DFT results

compound, symmetry, functional, mean atomic volume [Å³/atom], measured
C₇H₆N₂, P2₁, rVV10, 9, "volume = 9.55 Å³/atom (110 K, diffraction)"